At the r²SCAN+U+rVV10 shifted to the HSE06 gap level, Na$_{6}$Mn$_{3}$Cl$_{14}$ (#143) shows a calculated E$_{onset}$ − E$_{g}$ of 0.04 eV, a direct absorption onset at α = 10 μm⁻¹ of 2.86 eV, a direct absorption coefficient at 589 nm of 0.92 per μm and a limiting efficiency of a 0.5-micrometre-thick solar cell based on the direct absorption spectrum of 19.8 %.

At the r²SCAN shifted to the HSE06 gap level, CaZnSbH (#156) shows a calculated E$_{onset}$ − E$_{g}$ of 0.97 eV, a direct absorption onset at α = 10 μm⁻¹ of 2.67 eV, a direct absorption coefficient at 589 nm of 0.00 per μm and a limiting efficiency of a 0.5-micrometre-thick solar cell based on the direct absorption spectrum of 6.7 %.

According to r²SCAN+rVV10, SnS on SnS2 (remark: unreliable, as it has next to no gap) has an interlayer binding energy of 15.97 meV Å⁻², an interfacial distance of 3.315 Å and an interface dipole (ID) of -0.25 eV.

Measurements on CuAlSe2 (chalcopyrite, I-42d) find a refractive index of 2.6. According to DFT-r2SCAN, CuAlSe$_{2}$ (#194) has a lowest photon energy hν with α ≥ 10 μm⁻¹ of 2.685 eV, a reflectance R at λ = 589 nm of 25.98 %, an optical constant n at 589 nm of 3.078, a 589 nm extinction coefficient of 0.063, an optical constant n at 193 nm of 2.463 and a 193 nm extinction coefficient of 2.012.

In the lab, TaS2 (Fmm2) shows a volume of 35.06 Å³/atom (diffraction). According to r²SCAN+D3(BJ), 1T-TaS2 (P-3m1) has a mean atomic volume of 19.3 Å^3/atom.

At the r²SCAN with HSE06 band edges level, a Sr$_{\mathrm{Ag}}$ center in LaAgOTe (#129) (under the most favorable growth conditions for the defect) (remark: further charges may be stable) shows a ΔH$_{f}$ (E$_{F}$ = E$_{VBM}$ + E$_{g}$/2) of 2.70 eV.

According to OFR2, Na$_{2}$PtS$_{2}$ (#71) has a mean atomic volume of 19.5 Å^3/atom.

According to r²SCAN+U, YCd$_{2}$NpO$_{6}$ (#146) has a total magnetic moment per atom of 0.20 μB per atom.

According to r²SCAN+U, PbCu2Ge2O7 (Cmcm) has an E$_{f}$ of -1.46 eV/atom.

According to DFT-PBEsol, Ba$_{2}$HfGeO$_{6}$ (#123) (uniaxial strain ∥ [100]: +2%) has a strain energy per atom of 4.115 meV per atom and a uniaxial tensile stress (negative in compression) of 4.879 GPa.

According to DFT-r2SCAN, Cu$_{2}$BeGeSe$_{4}$ (#121) has a rate of change of the top mode's frequency with pressure of 11.6 cm-1/GPa, a mode Grüneisen parameter of the highest-frequency phonon of 1.68, a lowest mode Grüneisen parameter γ$_{i}$, excluding modes below 50 cm-1 of -0.8 and a bulk modulus of 72 GPa.

At the r²SCAN+rVV10 level, SmOI (#129) shows a zz component of the O electric-field-gradient tensor in its principal axis system of 0.59 ×10²¹ V/m², an asymmetry parameter of the electric field gradient at O of 0.00, an O quadrupolar coupling magnitude of 0.367 MHz, a highest O NQR frequency of 0.110 MHz, a zz component of the I electric-field-gradient tensor in its principal axis system of -5.48 ×10²¹ V/m² and an asymmetry parameter of the electric field gradient at I of 0.00.

At the r²SCAN+U+rVV10 level, K$_{3}$MnIn$_{3}$Br$_{8}$ (#166) shows a saturation magnetic polarisation J$_{s}$ of 0.11 T.

At the DFT-r2SCAN level, MgAl2Si6O16 (P1) shows a hull distance of 90 meV per atom, an atomization energy per atom of 6.30 eV/atom and a density of 2.25 g/cm3.

According to AFQMC on cohesion (with the RPA's size correction), Si2ON2 (Cmc21) has a cohesive energy from auxiliary-field quantum Monte Carlo of 6.23 eV/atom and a fraction of the cohesive energy due to electron correlation of 34 %.

According to DFT-PBEsol, LiPrGe (#189) has a largest local magnetic moment (spin contribution) of 1.995 μB.

At the DFT-r2SCAN level, Tl2AgInF6 (Fm-3m) shows an effective mass of electrons of 0.65 m_0.

According to r²SCAN+rVV10, Cs$_{2}$CdHfS$_{4}$ (#70) has a conduction-band effective mass along a of 0.36 m_0, a m$_{e}$* along b of 0.42 m_0 and an electron effective mass along [001] of 0.56 m_0.

At the PBEsol+DMFT at 600 K with a fixed double counting, paramagnetic level, Mn$_{2}$GeC (#194) (double counting: fixed, bands: pbesol, kelvin: 600) shows a charge gap of the paramagnetic DMFT solution of 0.0 eV, a DMFT mass enhancement of 3.63, a Sommerfeld coefficient γ per formula unit from DMFT of 73.5 mJ/(mol K²), a largest screened local moment along one axis from paramagnetic DMFT of 1.46 μB and a largest DMFT instantaneous local moment m$_{inst}$ along the spin quantisation axis of 2.36 μB.

At the DFT-r2SCAN level, Ta$_{5}$Ru$_{6}$Zn (#65) shows a density of states at the Fermi level with spin-orbit coupling of 0.82 per eV per atom and a cohesive energy with SOC of 6.73 eV/atom.

At the r²SCAN+SOC level, Rb$_{3}$PaSn$_{2}$S$_{6}$ (#12) shows a r²SCAN bandgap including SOC of 1.14 eV.

According to DFT-r2SCAN, Sr$_{2}$RuIrO$_{6}$ (10-11) (#148) (outermost layer Ir, subsurface O) has a work function φ of 4.57 eV.

According to r²SCAN+rVV10, fcc Cu(100) deposited on tetragonal CaMoO$_{4}$(001) (remark: this method failed a lab check: work of separation) has an interfacial work of separation of 0.792 J/m².

At the PET-OMAD-S (machine-learned potential) level, Ir$_{5}$In (#189) shows a B$_{0}$ of 276 GPa.